Simulation summary

formula & symmetry & case & functional & result & expt. \\
\hline
Hf4Ta8BiSb2As & Pmm2 & spin polarization neglected & r2SCAN & volume 19.6 Å3/atom & - \\
SrIr2Ge2 & I4/mmm & - & r2SCAN & Tc (μ* = 0.10) 0.00 K; Tc (μ* = 0.16) 0.00 K & - \\
eulytite (bismuth orthosilicate) & - & - & vdW-DF2 & volume 15.6 Å3/atom & volume = 14.38 Å³/atom (diffraction) \\
dibarium nitride & R-3m & - & PBEsol & smallest principal value of the phonon-limited resistivity tensor at 300 K 81.53 μΩ cm; ρ_max/ρ_min over crystal directions 6.15; ρph(77 K) from Ziman's resistivity formula 16.90 μΩ cm; temperature coefficient of the phonon-limited resistivity at 300 K 0.370 % per K; electron momentum relaxation time at 300 K (Drude model) 8.6 fs; unscreened plasma energy ħω_p calculated with the PBEsol functional 2.24 eV & - \\
CaAg2V4O12 & P4/nbm & - & HSE06 & high-frequency dielectric constant 4.13; index of refraction 2.03; double refraction 0.017; reflectance R (hν < Eg) 0.116; electronic contribution to the polarizability 32.4 Å³ per formula unit & - \\
RbPaOCl4 & C2/m & - & r2SCAN+rVV10 & main component Vzz of the EFG tensor at O 1.36 ×10²¹ V/m²; asymmetry parameter of the electric field gradient at O 0.24; magnitude of the O quadrupole coupling constant 0.844 MHz; maximum oxygen nuclear quadrupole resonance (NQR) frequency 0.250 MHz & - \\
SrLa3Y3HfO12 & P1 & - & r2SCAN & compression modulus 146 GPa & - \\
RbNaSe3 & Cmc21 & - & r2SCAN+rVV10 & energy offset between the first and second valence bands 0.09 eV & - \\
NaLiH2S2 & C2 & - & PBEsol+D3(BJ) & hole conductivity effective mass (directional harmonic mean) 1.548 m0 & - \\
chromium hexafluoride & R-3 & - & r2SCAN+rVV10 & NN Cr–F separation 1.73 Å & - \\
Ta4RhFe3 & P4/mmm & +1.5% [100]/[001] shear strain & PBEsol+DMFT & max. long-lived d moment (PM state) 1.038 Bohr magnetons; maximum instantaneous local moment of a d shell 1.924 Bohr magnetons; quasiparticle mass enhancement 2.283 & - \\
ZrTiCSe & P63mc & - & r2SCAN & magnitude of the Ti quadrupole coupling constant 4.69 MHz; maximum titanium nuclear quadrupole resonance (NQR) frequency 1.01 MHz; main component Vzz of the EFG tensor at C 0.34 ×10²¹ V/m²; asymmetry parameter of the electric field gradient at C 0.00; main component Vzz of the EFG tensor at Se 6.37 ×10²¹ V/m²; asymmetry parameter of the electric field gradient at Se 0.00 & - \\
TiHTeI & R3m & - & r2SCAN+rVV10 & electron DOS mass mde 3.4 m0; CB effective density of states at 300 K 1.6e+20 cm⁻³; E_CB2 − E_CB1 0.43 eV; hole effective mass mp* 0.87 m0; hole DOS effective mass 2.7 m0; valence band effective density of states Nv at 300 K 1.1e+20 cm⁻³ & - \\
HfAu4Zn & C2/m & - & r2SCAN & compression modulus 148 GPa & - \\
strontium lutetium oxide & Pnma & - & r2SCAN & rms atomic displacement of strontium per Cartesian direction at 298 K 0.076 Å; rms atomic displacement of lutetium per Cartesian direction at 298 K 0.062 Å; rms atomic displacement of oxygen per Cartesian direction at 298 K 0.076 Å & - \\
CaB2C2 & I4/mcm & - & r2SCAN & ⟨ħω_LO⟩ 77 meV & - \\
CsV(SO4)2 & P-3 & - & r2SCAN+U shifted to the HSE06 gap & ordinary refractive index at 589 nm 1.67; refractive index n in the crystallographic c direction at λ = 589 nm 1.66 & - \\
Bi2InTe4 & R-3m & - & r2SCAN+rVV10 & volume-normalized absorption cross section of a small nanosphere in water (400–700 nm) 7.2 μm²/μm³; volume-normalized absorption cross section of a small nanosphere in water (700–1350 nm) 2.4 μm²/μm³ & - \\
Sn5Ge2Si3 & R3m & under 2 GPa & PBEsol & relative change in volume ΔV/V0 -3.476 % & - \\
BeHg3S4 & I-42m & (001) biaxial strain, ε = +0.5% & evGW0@r2SCAN & theoretical bandgap 1.37 eV & - \\
Ta3In & Pm-3n & - & r2SCAN & volume 18.6 Å3/atom & - \\
PrNiO3 & R-3c & - & r2SCAN+U & praseodymium 5d density of states at the Fermi energy per eV per praseodymium atom 0.008; nickel 3d density of states at the Fermi energy per eV per nickel atom 0.18; oxygen 2p density of states at the Fermi energy per eV per oxygen atom 0.14 & - \\
Ba4MnSb4 & P42/nmc & - & HSE06 & theoretical energy gap for one spin direction 1.39 eV & - \\
matlockite-type SrClF & P4/nmm & - & r2SCAN+rVV10 & E_f -3.68 eV atom⁻¹ & - \\
Sm2ReO5 & P4/n & calculated at 600 K & r2SCAN & cubic force at classical thermal amplitudes (% of harmonic) 21; 4ph percentage of the scattering rate of heat-carrying modes 9; 100 × κC/(κP + κC) 25 & - \\
YIrZn & Cmcm & - & r2SCAN & elastic tensor component C44 47.8 GPa; elastic tensor component C55 64.9 GPa; elastic tensor component C66 52.2 GPa & - \\
RuSF & P3m1 & - & LDA & magnetization M 0.05 μB/atom & - \\
CoPt3 & Pmm2 & - & r2SCAN & ωp 5.71 eV; rms band velocity at the Fermi level 4.10 ×10⁵ m/s; interconnect figure of merit ρλ 7.41 ×10⁻¹⁶ Ω m²; minimum unscreened plasma frequency 4.87 eV; maximum plasma energy ħω_p 6.79 eV; resistivity × MFP along the best axis 5.41 ×10⁻¹⁶ Ω m² & - \\
(110) ZnGaAlTe4 surface & I-4 & terminated by half a layer of GaTe2, with Te beneath, from the bulk band edges & r2SCAN+rVV10 & surface electron affinity (EA) 4.33 eV & - \\
LaAuZn11 & C2/m & - & r2SCAN & elastic tensor component C44 75.9 GPa; elastic tensor component C55 51.3 GPa; elastic tensor component C66 45.6 GPa; elastic tensor component C15 -0.5 GPa; elastic tensor component C25 3.8 GPa; elastic tensor component C35 1.5 GPa & - \\
C5H5ON3 & P-1 & - & r2SCAN+rVV10 & electron DOS mass mde 4.1 m0; CB effective density of states at 300 K 2.1e+20 cm⁻³; E_CB2 − E_CB1 0.19 eV; hole effective mass mp* 2.4 m0; hole DOS effective mass 7.5 m0; valence band effective density of states Nv at 300 K 5.1e+20 cm⁻³ & - \\
MgLa2HfO6 & R-3 & - & PBEsol & wavenumber of the lowest-lying optical phonon at the Brillouin zone centre (negative if imaginary) -60.40 cm^-1; average high-frequency dielectric constant 4.750; zero-frequency electronic refractive index (directional average) 2.180; refractive index difference ne − no -0.102 & - \\